Ca3NF3 (space group Pm-3m) by r2SCAN meta-GGA -> εs 10.6
La2 O5 Sr1 Zn1 (space group I4/mcm) by r2SCAN meta-GGA -> εs 57.9
B6 Bi1 Fe1 O18 Sr6 (space group R3̄) by r²SCAN+U and HSE06 -> εs 13.1
As1 Br1 Sr2 (space group C2/m) by DFT (PBEsol) -> εs 13.1
pyrochlore Tb₂Sn₂O₇ by r2SCAN meta-GGA -> εs 18.2
B12 H12 I1 Rb3 (space group R3̄m) by r2SCAN meta-GGA -> εs 6.9
Zn₂SiO₄-III by r2SCAN meta-GGA -> εs 6.5; vs measured: Zn2SiO4 (R-3): static permittivity 6.6 (polycrystal, millimetre-wave dielectric measurement)